Simulation summary

monoclinic cesium nickel fluoride Cs$_7$Ni$_4$F$_{15}$ in P2$_1$/c
functional: r²SCAN+U shifted to the HSE06 gap
absorption threshold for vertical transitions at α = 1 μm⁻¹: 6.38 eV
calculated excess of the optical onset over the energy gap: 0.17 eV
absorption threshold for vertical transitions at α = 10 μm⁻¹: 7.96 eV
direct absorption coefficient at 589 nm: 0.00 per μm
ideal solar cell efficiency for a 0.5 μm thick absorber with direct absorption only: 0.0 %

hexagonal TmPdSn intermetallic in P-62m
functional: r2SCAN
resistivity ρ$_a$ at T = 300 K: 53 uOhm cm
c-axis resistivity at 300 K: 24 uOhm cm

orthorhombic Ba$_2$OI$_2$ in Ibam
functional: r²SCAN+rVV10
bulk elastic modulus: 28 GPa

orthorhombic ScNiCu intermetallic in Pnma, spin-orbit: if heavy
functional: r²SCAN with the coupling to phonons
r2SCAN electronic specific heat coefficient γ, including any spin-orbit correction: 5.35 mJ/(mol K²)

trigonal lithium indium molybdenum oxide LiInMo$_3$O$_8$ in P3m1
functional: r²SCAN+U
EFG V$_{zz}$ (Li): -0.159 ×10²¹ V/m²
asymmetry parameter of the electric field gradient at Li: 0.00
magnitude of e²qQ/h at the Li site: 0.154 MHz
position of the highest-frequency peak in the lithium NQR spectrum: 0.077 MHz
EFG V$_{zz}$ (In): -4.52 ×10²¹ V/m²
asymmetry parameter of the electric field gradient at In: 0.00

monoclinic Y$_4$GeSeS$_2$ in P2/m
functional: r2SCAN
ε′(633 nm): 3.2
imaginary dielectric function ε$_2$(633 nm): 5.7

tetragonal europium bismuth oxide Eu$_4$Bi$_2$O in I4/mmm
functional: r²SCAN+rVV10
CIELAB lightness: 64
a* (CIELAB colour): -1
b*: -5
C* (CIELAB color): 5

orthorhombic BaAuScTe$_2$Se in Cmcm
functional: r²SCAN + SOC
r²SCAN energy gap with spin-orbit interaction: 0.52 eV

γ-Y$_2$Si$_2$O$_7$ in P2$_1$/c
functional: r2SCAN
vibrational free energy at 50 K: 84 meV/atom
vibrational free energy at 100 K: 83 meV/atom
vibrational free energy at 200 K: 75 meV/atom
vibrational free energy at 298 K: 61 meV/atom
vibrational free energy at 600 K: -14 meV/atom
vibrational free energy at 1000 K: -167 meV/atom

triclinic Cd$_2$FeGeO$_4$ in P1
functional: r²SCAN+U
number of 4p electrons per germanium atom in filled states: 1.0
band center ε_4p − E$_{VBM}$ of occupied Ge states: -6.10 eV
number of 2p electrons per oxygen atom in filled states: 5.2
band center ε_2p − E$_{VBM}$ of occupied O states: -4.58 eV

orthorhombic MoNb$_2$Al$_9$ intermetallic in Fmmm
functional: PBEsol
lowest optical phonon frequency at Γ (imaginary shown as negative): 91.43 cm^-1
EPC constant λ: 0.564
electron MFP at 300 K: 3.365 nm

Cu(100) contact to monolayer PtSe$_2$
functional: r²SCAN+rVV10 with HSE06 band edges
remark: this method failed a lab check: a barrier's change between two contacts, against spectra
Φ$_{Bn}$: 0.934 eV
Φ$_{Bp}$: 0.807 eV

CsAuCl4 in C2/c, electrons
functional: HSE06 + SOC
Seebeck coefficient α for a doping density of 1e+18/cm³ at 300 K: -689 μV K⁻¹
Seebeck coefficient α for a doping density of 1e+19/cm³ at 300 K: -491 μV K⁻¹
Seebeck coefficient α for a doping density of 1e+20/cm³ at 300 K: -293 μV K⁻¹
Seebeck coefficient α for a doping density of 1e+21/cm³ at 300 K: -98 μV K⁻¹

orthorhombic calcium cobalt tin oxide CaCoSnO$_4$ in Imma
functional: r²SCAN+U
elastic modulus c$_{44}$: 59.8 GPa
elastic modulus c$_{55}$: 53.2 GPa
elastic modulus c$_{66}$: 10.9 GPa

huntite-type LaFe$_3$(BO$_3$)$_4$, (10-11) surface, top layer O, then O and Fe and, on the other side, top layer O, then O and B
functional: r²SCAN+U
mean specific surface energy: 0.81 J/m2
filled surface-state position with respect to the VB maximum: 0.60 eV
unoccupied surface-state depth (E$_c$ − E$_{ss}$): 0.22 eV
mean tensile surface stress averaged over in-plane directions: 2.0 N/m

Ba3InN in C2/m
functional: r2SCAN
total magnetic moment per atom: 0.0 μB per atom

hexagonal SrMgSn intermetallic in P6$_3$mc
functional: r2SCAN
wavelength of the reflectance dip: 420 nm
reflectivity at the bottom of the spectral dip: 51 %

chalcopyrite CuGaS2 in I-42d
functional: PBEsol
mean atomic volume: 18 Å3/atom
measured: volume = 18.75 Å³/atom (diffraction)

orthorhombic Au$_4$Sn$_3$Bi intermetallic in Cmmm
functional: r2SCAN
absorptive part of the interband relative permittivity at 0.5 eV: 96
absorptive part of the interband relative permittivity at 0.75 eV: 44
absorptive part of the interband relative permittivity at 1 eV: 28
absorptive part of the interband relative permittivity at 1.25 eV: 24
absorptive part of the interband relative permittivity at 1.5 eV: 23
absorptive part of the interband relative permittivity at 2 eV: 20

Ni$_4$B$_3$/H-terminated diamond(001) metal-semiconductor junction
functional: r2SCAN
interfacial energy: 2.23 J/m2

trigonal Al$_2$BAs$_3$ in P3m1, (0001) plane strained biaxially by +2%
functional: PBEsol
calculated energy gap: 0.3 eV

monoclinic lithium lanthanum rhenium oxide LiLa$_2$ReO$_6$ in P2$_1$/c
functional: r2SCAN
elastic modulus c$_{46}$: 0.9 GPa

Pt(110) [Fm-3m] on a NaO(10-10) [P-62m] substrate
functional: r²SCAN+rVV10
closest atomic contact across the interface: 1.93 angstrom
interfacial dipole: 2.37 eV

orthorhombic strontium gold germanide Sr$_3$Au$_4$Ge$_4$ in Immm
functional: r2SCAN
unscreened free-electron (Drude) plasma energy: 3.69 eV
unscreened plasma energy (minimum over polarisation directions): 2.44 eV
lowest bulk plasmon energy: 12.33 eV
plasmonic quality factor −ε$_1$/ε$_2$ at 633 nm: 0.67
solar energy absorption of an opaque layer: 40 %
daylight transmittance of a 10 nm film: 39 %